Computed values

At the SevenNet-0 (machine-learned potential) level, B11 AgZr shows a volume of 20.5 Å³ per atom. In the lab, it shows a volume of 19.85 Å³/atom (diffraction).
At the PBE+U level, BaCoF4 in I41/a shows a volume of 17.4 Å³ per atom. As measured, BaCoF4 (Cmc21) has a volume of 15.02 Å³/atom (diffraction).
At the PBEsol level, TiCrAs2 in P-6m2 shows a volume of 16.1 Å³ per atom.
At the r2SCAN+rVV10 level, orthorhombic Ga₂Mn₂Pt in Cmmm, No. 65 shows a volume of 14.5 Å³ per atom.
According to PET-OMat-S (machine-learned potential), 2H-zinc(II) sulfide ((0001)-plane biaxial strain: +0.8%) has a volume of 20.5 Å³ per atom. Experimentally, unstrained ZnS (P63mc) has a volume of 19.81 Å³/atom (diffraction).
At the r2SCAN level, monoclinic BrF₅Pb₃ in Pm, No. 6 shows a volume of 18.9 Å³ per atom.
According to r2SCAN, Nb6PtAl in Pm-3 has a volume of 17.3 Å³ per atom.
At the HSE06 level, LiRaSeF in P4/nmm shows a volume of 22.9 Å³ per atom.
At the r2SCAN level, tetragonal La₂Mn₂O₇Si in P4̄2₁m, No. 113 shows a volume of 14.1 Å³ per atom.
At the r2SCAN level, trigonal Ga₃Pt₂ in P3̄m1, No. 164 ((0001)-plane biaxial strain: +0.75%) shows a volume of 16.5 Å³ per atom. In the lab, unstrained Ga3Pt2 (P-3m1) shows a volume of 15.95 Å³/atom (diffraction).
At the PBEsol level, C54 TiSi2 in Fddd (+1.5% uniaxial strain along [010]) shows a volume of 14.0 Å³ per atom. In experiments on unstrained TiSi2 (Fddd), the volume is 14.14 Å³/atom (diffraction).
According to PBEsol, CaPd2Ge2 in I4/mmm has a volume of 18.4 Å³ per atom.
At the r2SCAN+rVV10 level, triclinic metaboric acid (HBO₂) in P1, No. 1 shows a volume of 7.8 Å³ per atom. In the lab, HBO2 (P21/c) shows a volume of 8.88 Å³/atom (diffraction).
According to PBE, B1 hafnium monocarbide has a volume of 12.5 Å³ per atom.
At the PBE+D4 level, wurtzite cadmium(II) sulfide (pressurized to 2 GPa) shows a volume of 24.4 Å³ per atom. In experiments on CdS (P63mc) at ambient pressure, the volume is 25.12 Å³/atom (diffraction).
According to r2SCAN+rVV10, hexagonal AsCr₂RbTe₂ in P6̄m2, No. 187 has a volume of 25.3 Å³ per atom.
According to PET-OMAD-S (machine-learned potential), tetragonal ordered Hg₀.₅Zn₀.₅Te in P4̄m2, No. 115 has a volume of 31.2 Å³ per atom.
According to LDA, Sc3BTl in Pm-3m has a volume of 19.1 Å³ per atom. Experiment gives Sc3BTl (Pm-3m) a volume of 18.47 Å³/atom (diffraction).
At the PBEsol level, tetragonal As₂BGa in P4̄m2, No. 115 shows a volume of 17.8 Å³ per atom.
According to PBE, cubic Ca₂LiSr in F4̄3m, No. 216 has a volume of 40.9 Å³ per atom.
According to r2SCAN, hexagonal octalithium silicate (Li₈SiO₆) in P6₃cm, No. 185 has a volume of 8.9 Å³ per atom. Measurements on it find a volume of 9.03 Å³/atom (diffraction).
At the PBE level, tetragonal GeO₄V in I4₁md, No. 109 shows a volume of 9.9 Å³ per atom.
According to PET-MAD-S 1.6 (machine-learned potential), trigonal Al₂InN₃ in P3̄m1, No. 164 has a volume of 9.7 Å³ per atom.
At the PBEsol level, antifluorite dipotassium sulfide shows a volume of 32.6 Å³ per atom. When it is measured, the volume is 33.65 Å³/atom (diffraction).
According to PBE+D3(BJ), monoclinic PdS₆Ta₂ in C2/m, No. 12 (-1.5% [010] uniaxial strain) has a volume of 18.5 Å³ per atom. Experiment gives unstrained PdS6Ta2 (C2/m) a volume of 19.25 Å³/atom (diffraction).
At the r2SCAN level, monoclinic LiMo₂O₈Tb in C2, No. 5 shows a volume of 12.3 Å³ per atom.
At the r2SCAN level, orthorhombic Hf₂KO₆Sm in Pmc2₁, No. 26 (treated as non-magnetic) shows a volume of 13.3 Å³ per atom.
At the PBEsol level, fluorite-type Ga₂Pt in Fm3̄m, No. 225 shows a volume of 17.3 Å³ per atom. When Ga2Pt (Fm-3m) is measured, the volume is 17.21 Å³/atom (diffraction).
According to PBE, triclinic Cr₂La₃O₁₂Ta₂ in P1, No. 1 has a volume of 12.9 Å³ per atom.
According to r2SCAN, anticotunnite caesium sulphide has a volume of 40.7 Å³ per atom. Measurements on Cs2S (Pnma) find a volume of 39.93 Å³/atom (diffraction).
At the PBE level, hexagonal Ba₃CrN₃ in P6₃/m, No. 176 shows a volume of 23.9 Å³ per atom.
At the PET-OMAD-S (machine-learned potential) level, cubic potassium hydride (KH) in Fm3̄m, No. 225 shows a volume of 22.0 Å³ per atom. In experiments on it, the volume is 23.15 Å³/atom (diffraction).